By experiment, one obtains for CrS (P63/mmc, 4 atoms per cell, diffraction) a unit cell volume of 59.24 Å³.
By experiment, one obtains for FePt (tetragonal, P4/mmm, 2 atoms per cell, primitive tetragonal cell, X-ray powder diffraction) a unit cell volume of 27.52 Å³.
By experiment, one obtains for Ga3Co (P42/mnm, 16 atoms per cell, powder X-ray diffraction with Si internal standard) a unit cell volume of 251 Å³.
By experiment, one obtains for NaZr2As3O12 (R-3c, hexagonal axes, Z = 6, diffraction) a unit cell volume of 1676 Å³.
By experiment, one obtains for ZnH7C3NO6 (P63, 108 atoms per cell, 110 K, diffraction) a unit cell volume of 1126 Å³.
By experiment, one obtains for CeAgAs2 (P4/nmm, 8 atoms per cell, Guinier powder XRD) a unit cell volume of 174.9 Å³.
By experiment, one obtains for Ba5(PO4)3Cl (alforsite, P63/m, 42 atoms per cell, natural mineral, about 20% of Ba replaced by Ca and Sr) a unit cell volume of 695.1 Å³.
Measurements on SrZrN2 (R-3m, hexagonal axes, Z = 3, powder X-ray diffraction) yield a unit cell volume of 174.2 Å³.
Measurements on LiCrTe2 (P-3m1, 4 atoms per cell, 175 K, neutron powder diffraction) yield a unit cell volume of 89.5 Å³.
By experiment, one obtains for YbBr2 (Pnnm, Z = 2, diffraction) a unit cell volume of 200.8 Å³.
Measurements on Th2FeB10 (Pbam, Z = 2, single crystal, single-crystal X-ray diffraction) yield a unit cell volume of 265.1 Å³.
Measurements on KV2H6C2P2O10 (P-1, Z = 2, 293 K, diffraction) yield a unit cell volume of 536.4 Å³.
Measurements on TiF3 (R-3c, hexagonal axes, 24 atoms per cell, diffraction) yield a unit cell volume of 348.8 Å³.
By experiment, one obtains for Re2Sb4O13 (P-1, Z = 2, 295 K, diffraction) a unit cell volume of 599 Å³.
By experiment, one obtains for LaNiAsO (P4/nmm, 8 atoms per cell, powder, X-ray diffraction) a unit cell volume of 139.2 Å³.
By experiment, one obtains for NaNbO3 (Pmmn, Z = 24, diffraction) a unit cell volume of 1453 Å³.
By experiment, one obtains for RbC3O3N9H4 (P-1, Z = 4, 100 K, diffraction) a unit cell volume of 965.5 Å³.
By experiment, one obtains for PbFe12O19 (magnetoplumbite, P63/mmc, Z = 2, 298 K) a unit cell volume of 696.1 Å³.
By experiment, one obtains for Th2SbN2 (I4/mmm, 10 atoms per cell, diffraction) a unit cell volume of 222.5 Å³.
Measurements on ErVO4 (scheelite, I41/a, 24 atoms per cell, high-pressure form) yield a unit cell volume of 278.9 Å³.
By experiment, one obtains for YVO4 (I41/a, 24 atoms per cell, powder, synchrotron X-ray diffraction) a unit cell volume of 284.4 Å³.
By experiment, one obtains for V2WO6 (P42/mnm, 18 atoms per cell, diffraction) a unit cell volume of 189.8 Å³.
By experiment, one obtains for ScInAg2 (Fm-3m, Z = 4) a unit cell volume of 303.5 Å³.
By experiment, one obtains for SrPd2Ge2 (ThCr2Si2-type body-centered tetragonal, I4/mmm, 10 atoms per cell, X-ray powder diffraction) a unit cell volume of 194.6 Å³.
By experiment, one obtains for CuF2 (P21/c, 6 atoms per cell, diffraction) a unit cell volume of 68.72 Å³.
Measurements on TlC4O2F2 (P-1, Z = 2, 293 K, diffraction) yield a unit cell volume of 244.7 Å³.
By experiment, one obtains for Pr3MnBi5 (P63/mcm, Z = 2, 193 K, X-ray diffraction) a unit cell volume of 511.7 Å³.
Measurements on Ir2Sc (C15, Fd-3m, Z = 8) yield a unit cell volume of 396.6 Å³.
By experiment, one obtains for MnTiO3 (MnTiO3 II, disordered ilmenite (high-pressure form, quenched), R-3c, hexagonal axes, Z = 6) a unit cell volume of 321.4 Å³.
By experiment, one obtains for HfC (Fm-3m, 8 atoms per cell) a unit cell volume of 99.77 Å³.
By experiment, one obtains for MnBi (NiAs type, P63/mmc, 4 atoms per cell, 298 K, neutron diffraction) a unit cell volume of 97.64 Å³.
By experiment, one obtains for MgO (Fm-3m, 8 atoms per cell, diffraction) a unit cell volume of 74.64 Å³.